Simulation summary

PBEsol+D3+SOC gives Br6 Lu1 Sb1 (C2, No. 5) an electron effective mass of 2.25 m_e.
r2SCAN+rVV10 predicts that C6H6ClNO2S (Cc, No. 9) has a modulus of the sulfur nuclear quadrupole coupling e²Qq/h of 3.94 MHz, a highest NQR transition frequency for S of 1.97 MHz, a Cl-site Vzz of 35.5 ×10²¹ V/m², an electric field gradient asymmetry η at the chlorine nucleus of 0.11, a modulus of the chlorine nuclear quadrupole coupling e²Qq/h of 70.2 MHz and a highest NQR transition frequency for Cl of 35.2 MHz.
r2SCAN+U shifted to the HSE06 gap gives brownmillerite La2Co2O5 an optical absorption edge at 1 μm⁻¹ (direct transitions only) of 3.80 eV, a calculated blueshift of the absorption onset from the bandgap of 0.52 eV, an optical absorption edge at 10 μm⁻¹ (direct transitions only) of 4.16 eV, a direct absorption coefficient at 589 nm of 0.00 per μm and a η_max of an ideal 0.5 μm thick solar cell (direct transitions only) of 0.5 %.
DFT-PBEsol gives Ca1 Cu1 F4 (P21/c, No. 14) a net magnetization of 0.2 μB/atom.
r2SCAN+rVV10 gives C6H8CdN10O4 (C2/c, No. 15) a volume of 10 Å³ per atom. Measurements on it find a volume of 10.58 Å³/atom (193 K, diffraction).
DFT (r2SCAN) gives Al8 P5 Sb3 (Pm, No. 6) a lowest zone-center optical phonon frequency (negative if imaginary) of 48.91 cm⁻¹.
DFT (r2SCAN) gives As1 Cs1 O6 W1 (Ima2, No. 46) an As-site Vzz of -3.78 ×10²¹ V/m², an electric field gradient asymmetry η at the arsenic nucleus of 0.31, a modulus of the arsenic nuclear quadrupole coupling e²Qq/h of 28.4 MHz and a highest NQR transition frequency for As of 14.4 MHz.
hybrid DFT (HSE06) predicts that Ba2 Hf1 O6 Zr1 (Fm-3m, No. 225) (biaxially strained by -3% in the (001) plane) has a volume of 14 Å³ per atom.